Reported measurements

formula, source, cell volume [Å³]
"Ti3Co5B2 (P4/mbm, Z = 2, diffraction)", measured, 218.9
"VO (rock salt, Fm-3m, 8 atoms per cell, nominal composition, highly nonstoichiometric oxide)", measured, 67.07
"NbAl3 (tetragonal, I4/mmm, Z = 4)", measured, 252.8
"PNCl2 (Pnma, Z = 12, diffraction)", measured, 1135
"NaYbSe2 (phase I, rhombohedral, hexagonal axes, R-3m, hexagonal axes, 12 atoms per cell, powder, synchrotron XRD)", measured, 295.2
"PtSn4 (orthorhombic PtSn4, Ccce, Z = 4, Ccce setting, diffraction refinement)", measured, 465.7
"CdO (cubic, Fm-3m, Z = 4)", measured, 103.4
"C (hexagonal graphite, P63/mmc, 4 atoms per cell, neutron diffraction)", measured, 35.29
"ZnC4O4N3H3 (Pca21, Z = 4, 123 K, diffraction)", measured, 700.8
"LiAlGe (MgAgAs type, F-43m, 12 atoms per cell)", measured, 213.5
"ZrSe2 (octahedral, P-3m1, 3 atoms per cell, metal-rich sample)", measured, 75.55
"TiIr (tetragonally distorted CsCl type, P4/mmm, Z = 1)", measured, 29.47
"Cs3ClO (Pnma, Z = 4, diffraction)", measured, 686.1
"Tb2O2S (P-3m1, Z = 1, powder, XRD pattern fitting)", measured, 83.53
"Cs2SeCl6 (K2PtCl6 type (J1_1), Fm-3m, Z = 4)", measured, 1086
"H2CSN2O (P21/c, Z = 8, 293 K, diffraction)", measured, 657.3
"CaCo2Si2 (I4/mmm, 10 atoms per cell, X-ray diffraction)", measured, 152.1
"Na2Gd2Ti3O10 (I4/mmm, 34 atoms per cell, powder XRD)", measured, 405.6
"Al7C3N3 (P63mc, Z = 2, X-ray diffraction)", measured, 285.7
"LiZnGe (P-6m2, Z = 3, single crystal, single-crystal X-ray diffraction)", measured, 148.4
"InAg3I6O18 (P-1, 56 atoms per cell, 296 K, diffraction)", measured, 880.4
"GdClO (P4/nmm, Z = 2)", measured, 104.1
"Mn2Ti (MgZn2 type (C14), P63/mmc, 12 atoms per cell)", measured, 159.8
"In2P2O7 (P21/c, Z = 4, diffraction)", measured, 639.9